RbPr(CO3)2 (C2/c, no. 15)
functional: HSE06
remark: 4f levels left out
theoretical minimum direct band gap: 5.98 eV

Nd2LuGa5O12 (I41/acd, no. 142)
functional: HSE06
remark: 4f levels left out
theoretical minimum direct band gap: 5.03 eV

CsCeReN4 (P21/m, no. 11)
functional: HSE06
theoretical minimum direct band gap: 2.45 eV
theoretical band gap including spin-orbit coupling: 2.31 eV
theoretical SOC-corrected minimum direct gap: 2.35 eV

YScTe3 (Fdd2, no. 43)
functional: r²SCAN+rVV10
theoretical minimum direct band gap: 0.57 eV

Ca3MgS4 (P4/mmm, no. 123)
functional: HSE06
theoretical minimum direct band gap: 3.37 eV

TlFePuO6 (P-31c)
functional: r2SCAN
theoretical minimum direct band gap: 0.58 eV
theoretical band gap including spin-orbit coupling: 0.35 eV

CaCd2ZnTe4 (I-4)
functional: HSE06+D3
theoretical minimum direct band gap: 2.24 eV
theoretical band gap including spin-orbit coupling: 1.96 eV
theoretical density: 5.13 g/cm³
decomposition energy ΔEd (compound minus competing phases): 139 meV atom⁻¹

LiLuW2O8 (P2/c, no. 13)
functional: HSE06
theoretical minimum direct band gap: 5.24 eV

Cs4Hg3Cl10 (I4/mmm, no. 139)
functional: HSE06
theoretical minimum direct band gap: 2.51 eV
theoretical band gap including spin-orbit coupling: 1.00 eV
theoretical SOC-corrected minimum direct gap: 2.44 eV

C16H12N2S2 (P21/m)
functional: r²SCAN+rVV10
theoretical minimum direct band gap: 1.85 eV

Li8USe6 (R-3)
functional: r2SCAN
theoretical minimum direct band gap: 0.99 eV
theoretical band gap including spin-orbit coupling: 0.88 eV

CaCuScTeS2 (Cmcm)
functional: HSE06
theoretical minimum direct band gap: 0.84 eV
theoretical band gap including spin-orbit coupling: 0.78 eV
theoretical SOC-corrected minimum direct gap: 0.78 eV

CsTbSe4 (P4/nbm, no. 125)
functional: HSE06
remark: 4f levels left out
theoretical minimum direct band gap: 1.94 eV

Na2MnF5 (P21/c, no. 14)
functional: HSE06
theoretical minimum direct band gap: 4.07 eV

B20 FeSi
functional: HSE06
theoretical minimum direct band gap: 0.36 eV
experimental value: smallest direct gap 0.07 eV (cubic FeSi (B20), single crystal, 7 K, spectroscopic ellipsometry)

AcRh(AsO4)2 (C2/m)
functional: HSE06
theoretical minimum direct band gap: 3.47 eV
theoretical band gap including spin-orbit coupling: 3.38 eV
theoretical SOC-corrected minimum direct gap: 3.48 eV